{"compound": "NbPdSi", "space_group": "Pnma, #62", "method": "PBEsol+DMFT", "γel [mJ/(mol K²)]": 4.449}
{"compound": "CaNi2Sb2O4Se2", "space_group": "I4/mmm, #139", "system": "+1.2% uniaxial strain along [110]", "method": "PBEsol+DMFT", "γel [mJ/(mol K²)]": 13.38}
{"compound": "CoNi5Ga2", "space_group": "I4/mmm, #139", "method": "PBEsol+DMFT", "γel [mJ/(mol K²)]": 74.088}
{"compound": "Ni2In", "space_group": "Fd-3m", "method": "PBEsol+DMFT", "γel [mJ/(mol K²)]": 17.286}
{"compound": "BaCuSO", "space_group": "Pmmm, #47", "system": "-0.75% uniaxial strain along [001]", "method": "PBEsol+DMFT", "γel [mJ/(mol K²)]": 4.456}
{"compound": "Lu3Ru2Al", "space_group": "P4/mmm, #123", "system": "-2.4% biaxial strain in the (001) plane", "method": "PBEsol+DMFT", "γel [mJ/(mol K²)]": 7.110}
{"compound": "TiBiS2", "space_group": "P-6m2", "system": "+3.6% shear strain between [11-20] and [0001]", "method": "PBEsol+DMFT", "γel [mJ/(mol K²)]": 12.712}
{"compound": "Ni3Cu", "space_group": "C2/m", "system": "(010) surface, 3.7 Å film", "method": "PBEsol+DMFT", "γel [mJ/(mol K²)]": 119.68}
{"compound": "VFe2NiPt", "space_group": "P2/m, #10", "system": "1 + 1 superlattice", "method": "PBEsol+DMFT", "γel [mJ/(mol K²)]": 42.285}
{"compound": "Zr8OsRu", "space_group": "P-1, #2", "system": "-1.6% uniaxial strain along [001]", "method": "PBEsol+DMFT", "γel [mJ/(mol K²)]": 27.49}
{"compound": "Ti3Pd2", "space_group": "P4/mmm, #123", "method": "PBEsol+DMFT", "γel [mJ/(mol K²)]": 15.900}
{"compound": "CuFeSb", "space_group": "P4/nmm", "method": "PBEsol+DMFT", "γel [mJ/(mol K²)]": 35.10}
{"compound": "MoAl4", "space_group": "R-3m, #166", "method": "PBEsol+DMFT", "γel [mJ/(mol K²)]": 5.575}
{"compound": "CoAg7", "space_group": "Fm-3m", "method": "PBEsol+DMFT", "remark": "not the ground state", "γel [mJ/(mol K²)]": 5.872}
{"compound": "Lu2Ni2Al", "space_group": "Immm, #71", "method": "PBEsol+DMFT", "γel [mJ/(mol K²)]": 7.610}
{"compound": "cobalt monotelluride (CoTe)", "space_group": "P6_3/mmc, #194", "method": "PBEsol+DMFT", "γel [mJ/(mol K²)]": 6.288}
{"compound": "VNi", "space_group": "P4/mmm", "method": "PBEsol+DMFT", "γel [mJ/(mol K²)]": 6.310}
{"compound": "ruthenia (RuO2)", "space_group": "P4_2/mnm, #136", "expt.": "Sommerfeld coefficient = 5.13 mJ/(mol K²) (from 1.1 to 10 K, from the heat capacity, on a single crystal)", "method": "PBEsol+DMFT", "γel [mJ/(mol K²)]": 13.659}
{"compound": "ThCr2Si2-type LaCo2P2", "system": "at 6 GPa", "expt.": "LaCo2P2 (I4/mmm) at ambient pressure: Sommerfeld coefficient = 19 mJ/(mol K²) (single crystal, C/T vs T^2 plot)", "method": "PBEsol+DMFT", "γel [mJ/(mol K²)]": 27.935}
{"compound": "Nb2CrFeRu2", "space_group": "C2/m", "method": "PBEsol+DMFT", "γel [mJ/(mol K²)]": 20.706}
{"compound": "Pd2Ni2Zn3(110) surface", "space_group": "R-3m, #166", "system": "10.5 Å film", "method": "PBEsol+DMFT", "γel [mJ/(mol K²)]": 10.766}
{"compound": "FeCo4Ge(100) surface", "space_group": "C2/m, #12", "system": "14.9 Å film", "method": "PBEsol+DMFT", "γel [mJ/(mol K²)]": 82.50}
{"compound": "Ta2NbWO6", "space_group": "R3, #146", "method": "PBEsol+DMFT", "γel [mJ/(mol K²)]": 15.48}
{"compound": "cubic BaVO3", "method": "PBEsol+DMFT", "γel [mJ/(mol K²)]": 8.775}